DFT results

Experiment gives Al (Fm-3m) at ambient pressure a plasma energy of 15.2 eV (from fit of measured dielectric function to free-electron model, optical) and a product of resistivity and mean free path of 7.6 10⁻¹⁶ Ω m² (single crystal, by Fuchs' model, residual resistivity against thickness). We ran LDA on Al (space group Fm-3m) (at 20 GPa) and found that its density of states within about 0.2 eV of the Fermi level is 0.337 states/eV per atom, its mean Fermi velocity is 14.78 10⁵ m/s, its Drude plasma energy (mean over directions) is 12.50 eV and its resistivity times mean free path, ρλ (mean over directions) is 5.079 10⁻¹⁶ Ω m².
We ran r²SCAN on BaLi$_{5}$ (space group #191) and found that its elastic constant C33 is 14.98 GPa, its elastic constant C44 is 5.78 GPa, its Poisson's ratio (Hill average) is 0.335, its longitudinal speed of sound in a polycrystal is 3.328 km/s, its transverse speed of sound in a polycrystal is 1.659 km/s and its elastic Debye temperature is 178.6 K.
We ran r²SCAN on ZnPd(CN)$_{4}$ (space group #119) and found that its formation energy is 0.2 eV/atom.
We ran HSE (33% exact exchange) defect energies in mass action on GaP with 25% GaAs, doped with 10^19.3 cm⁻³ Be, grown at 1000 °C with anion share 0.5 and 10^−1 bar of hydrogen, annealed at 475 °C (remark: in holes, at the solubility limit) and found that its log10 of the doping limit per cm³ is 19.59.
We ran GGA-PBE on TiO (space group P-62m) and found that its energy relative to the C2/m structure is -55.10 meV/atom.
Experimentally, ZnTe (F-43m) at ambient pressure has a longitudinal speed of sound of 3.8 km/s (298 K) and a Debye temperature of 220 K (from elastic constants, from measured elastic constants). We ran PET-OMAD-S (machine-learned potential) on ZnTe (zinc telluride) (under an applied pressure of 1.5 GPa) and found that its longitudinal speed of sound in a polycrystal is 3.823 km/s, its transverse speed of sound in a polycrystal is 1.988 km/s and its elastic Debye temperature is 220.2 K.
When Mg2Cd2Se3Te on In2PAs at −0.6% strain, cation first, with As–Zn pairs is calculated with GGA-PBEsol, the size of the barrier's strain is 2.88 %.
When TaWTiRu (space group #216) is calculated with GGA-PBEsol, the formation energy is -0.1 eV/atom.
Experiment gives CaB6 (Pm-3m) a volume of 10.21 Å³/atom (diffraction). We ran r²SCAN on CaB$_{6}$ (calcium hexaboride) (space group #221) and found that its volume is 10 Å³/atom.
We ran r²SCAN+rVV10 on Y$_{2}$Mg$_{2}$Ru (space group #139) and found that its net magnetic moment is 0.0 μB/atom.
We ran r²SCAN+rVV10 on CuIn5Po8 (space group P-42m) and found that its density is 7.45 g/cm³, its energy above competing phases is 11 meV/atom, its cohesive energy is 2.86 eV/atom and its states at Fermi level is 0.01 per eV per atom.
Experiment gives BAs (F-43m) a volume of 13.63 Å³/atom (diffraction). When cubic boron arsenide is calculated with GGA-PBEsol, the volume is 14 Å³/atom.
When ZrAg$_{2}$Zn (space group #225) is calculated with PET-OMAD-S (machine-learned potential) (remark: without LO-TO splitting), the highest zone-center phonon frequency is 185 cm-1.
We ran r²SCAN+rVV10 on MgNiN (space group P-6m2) (remark: the magnetic order is undecided) and found that its largest atomic moment is 0.71 μB, its magnetisation is 0.00 T, its size of the spin polarisation at Fermi level is 0.0 % and its lead of parallel spins over the best other order is -1 meV per magnetic atom.
When FeSbAs(100) surface (space group #31) (4.5 Å thin film) is calculated with GGA-PBEsol (remark: doubtful), the surface energy is 1.3 J/m2.
We ran r²SCAN+rVV10 on Mo2N3 (space group P-6m2) and found that its density is 8.05 g/cm³, its energy above competing phases is 115 meV/atom, its cohesive energy is 5.75 eV/atom and its states at Fermi level is 0.32 per eV per atom.
We ran r²SCAN on SrCu2S2 (space group I4/mmm) and found that its share of the other modes' expansion at 300 K that stiffening modes cancel, by r2SCAN is 0.0 %.
When Li$_{2}$CuAl$_{2}$ (space group #141) is calculated with GGA-PBE, the density is 2.70 g/cm³, the energy above competing phases is 113 meV/atom, the cohesive energy is 2.81 eV/atom and the states at Fermi level is 0.39 per eV per atom.
We ran GGA-PBEsol on MgZn2O3 (space group P3m1) (+1% uniaxial strain along [0001]) and found that its volume is 12 Å³/atom.
When an isolated sheet of Zr$_{2}$SnPtS$_{8}$ (space group #12) (2-layer-thick film) is calculated with r²SCAN+D3(BJ), the calculated band gap is 1.4 eV.
When double perovskite La$_{2}$CoIrO$_{6}$ is calculated with PBE+U, the density is 8.07 g/cm³ and the states at Fermi level is 0.60 per eV per atom.
We ran GGA-PBEsol on SrAs$_{2}$O$_{6}$(11-20) surface (space group #162) (9.8 Å thin film) and found that its surface energy is 0.9 J/m2.
We ran WC on antifluorite potassium telluride (uniaxially strained by -1% along [001]) (remark: doubtful) and found that its hole mass (harmonic mean over directions) is 2.401 m_e.
When Ti$_{3}$B$_{2}$C$_{2}$ (space group #166) is calculated with GGA-PBEsol, the resistivity at 300 K of a square wire 8 nm wide is 40.2 μΩ cm.
When Cs$_{2}$NiF$_{5}$ (space group #12) is calculated with PBE+U, the formation energy is -2.5 eV/atom.
When Sn$_{3}$Ge$_{2}$O$_{10}$ (space group #14) (compare: mixture) is calculated with LDA against the same mixture, the energy in LDA above the mixture of its competing phases is 51 meV per atom.
We ran r²SCAN+U on GaMoO$_{3}$ (space group #161) and found that its volume is 11 Å³/atom.
We ran rev-vdW-DF2 on La$_{2}$SnI$_{2}$ (space group #166) and found that its net magnetic moment is 0.0 μB/atom.
When a 2D sheet of GeBiSbTe4 (space group R3m) (1L) is calculated with rVV10 (remark: doubtful), the surface electron affinity is 4.5 eV.
We ran r²SCAN+U on Li$_{7}$Co$_{3}$O$_{8}$(O$_{2}$) (space group #12) and found that its density is 3.98 g/cm³ and its energy above competing phases is 71 meV/atom.
When 2H-SnS2 (space group P-3m1) is calculated with LDA, the volume is 21 Å³/atom.
When the (11-20) surface of CdZnS2 (space group R3m) (4.0 Å film) is calculated with PBE0@PBE, the calculated band gap is 4.1 eV.